DFT results

With DFT-r2SCAN, we obtain for CeRu3Ga2 [P6/mmm] a net magnetic moment of 0.24 μB/atom. Calculations on rock-salt NbC [Fm-3m] (+2.4% uniaxial strain along [110]) with DFT-PBEsol yield a phonon-limited resistivity at 300 K of 19.6 μΩ cm. In the lab, unstrained NbC (Fm-3m) shows a resistivity of 34 μΩ cm (293 K). Calculations on monoclinic CrScF5 [C2/c, No. 15] (double counting: following, kelvin: 600) with PBEsol+DMFT at 600 K yield a magnetic ions' share of the states at the poorer edge of the gap by DMFT, taken as 0 if there is no gap or a wide band sets it of 2 %. With DFT-PBEsol, we obtain for RuAl [P213] a Poisson's ratio (Hill average) of 0.319, a longitudinal speed of sound in a polycrystal of 6.398 km/s, a transverse speed of sound in a polycrystal of 3.297 km/s and an elastic Debye temperature of 459.1 K. In the lab, RuAl (Pm-3m) shows a Poisson's ratio of 0.28 (polycrystal, experimental column of Table 8). With DFT-r2SCAN, we obtain for monoclinic LiTe2Cl3 [C2/m, No. 12] an electronic permittivity of 5.90. Calculations on tetragonal TiSi3C4 [P-4m2, No. 115] (-1% isotropic strain within the (001) plane) with GFN1-xTB (tight binding) yield a hole mass (harmonic mean over directions) of 1.159 m_e, an energy relative to the unstrained cell of 2.166 meV/atom and a mean in-plane stress, positive in tension of -3.087 GPa. With DFT-r2SCAN, we obtain for monoclinic Ca4YO10B3 [Cm, No. 8] an electronic permittivity by r2SCAN of 3.02. With HSE06@PBE, we obtain for monoclinic ordered W0.5Mo0.5O2 [Cm, No. 8] (under 2 GPa) a theoretical smallest direct gap of 2.116 eV. Calculations on hexagonal HfN [P63/mmc, No. 194] with DFT (LDA) yield a depth of absorption at 30.4 nm by TDDFT of 5.3 nm, a depth of absorption at 58.4 nm by TDDFT of 6.8 nm, a reflectance at 30.4 nm by TDDFT of 5.49 % and a reflectance at 58.4 nm by TDDFT of 19.3 %. Calculations on hexagonal CdTe (under 1 GPa) with HSE06@PBE yield a theoretical band gap of 1.39 eV. Experimentally, CdTe (P63mc) has a band gap of 1.47 eV (film, UV-Vis absorption). With DFT-PBE, we obtain for hexagonal Cu3Co2La [P6/mmm, No. 191] a volume of 15.0 Å³/atom. With vdW-DF-cx, we obtain for L12 PdCu3 [Pm-3m] a volume of 12.3 Å³/atom. Measurements on PdCu3 (Pm-3m) find a volume of 12.56 Å³/atom (diffraction). Calculations on monoclinic BiSmBa2O6 [P21/c, No. 14] with DFT-PBE yield a formation energy of -2.37 eV/atom. With PET-OMAD-S (machine-learned potential), we obtain for L10 ZnPt [P4/mmm, No. 123] (under 5 GPa) a bulk modulus of 213 GPa. Calculations on trigonal Co4Ti3Ge2Si [P3m1, No. 156] with DFT-r2SCAN yield a density of 6.88 g/cm³ and a cohesive energy of 5.10 eV/atom. Calculations on cubic BiHgBaK [F-43m, No. 216] with DFT-HSE06 yield a net magnetic moment of 0.00 μB/atom. With DFT-HSE06, we obtain for dolomite-type BaTiB2O6 [R-3, No. 148] a theoretical least direct gap of 4.37 eV, a density of 4.16 g/cm³ and an energy above competing phases of 1 meV/atom. With r2SCAN+U, we obtain for monoclinic CoCsO2 [P21, No. 4] a density of 5.15 g/cm³ and an energy above competing phases of 22 meV/atom. Calculations on LiZrRhIn [F-43m] with DFT-r2SCAN yield a density of 7.71 g/cm³, an energy above competing phases of 31 meV/atom, a cohesive energy of 4.38 eV/atom and a states at Fermi level of 1.03 per eV per atom. Calculations on w-BN [P63mc, No. 186] (-2.4% [1-100] uniaxial strain) with revPBE yield a hole mass (harmonic mean over directions) of 0.688 m_e, an energy relative to the unstrained cell of 10.13 meV/atom and a uniaxial stress, positive in tension of -22.68 GPa. With LAK, we obtain for cubic HgY [Pm-3m, No. 221] a volume of 26.8 Å³/atom. As measured, it has a volume of 24.96 Å³/atom (diffraction). Calculations on a 2D slab of SnSe2 with PBE+D3(BJ) yield a formation energy of -0.28 eV/atom. Calculations on rhombohedral RuTlO3 [R-3, No. 148] with DFT-HSE06 yield a largest atomic moment of 1.52 μB, a magnetisation of 0.00 T and a lead of parallel spins over the best other order of -160 meV per magnetic atom. Calculations on orthorhombic PtRb2Te2 [Immm, No. 71] with DFT-PBEsol yield a volume of 34.2 Å³/atom.